rhombohedral LaCo (#166) / r²SCAN / mean atomic volume: 25.8 Å^3/atom
trigonal Pb₂HgTe₃ (#164) / PET-OMat-S (machine-learned potential) / mean atomic volume: 33.2 Å^3/atom
hexagonal CdS / r2SCAN+D4 / mean atomic volume: 25.2 Å^3/atom; vs measured: volume 25.12 Å³/atom (diffraction)
tetragonal RuVO₄ (#109) / r2SCAN+U / mean atomic volume: 10.2 Å^3/atom
hexagonal AgCu₂Al (#187) / PBE / mean atomic volume: 16.7 Å^3/atom
tetragonal LaRh₂B₂C (#139) / r²SCAN / mean atomic volume: 13.0 Å^3/atom
LuBi2O4Cl (P4/mmm) / r²SCAN / mean atomic volume: 16.4 Å^3/atom; vs measured: volume 16.18 Å³/atom (diffraction)
rhombohedral Nb₂CS₂ (#166) / r²SCAN / mean atomic volume: 16.5 Å^3/atom; vs measured: volume 15.76 Å³/atom (diffraction)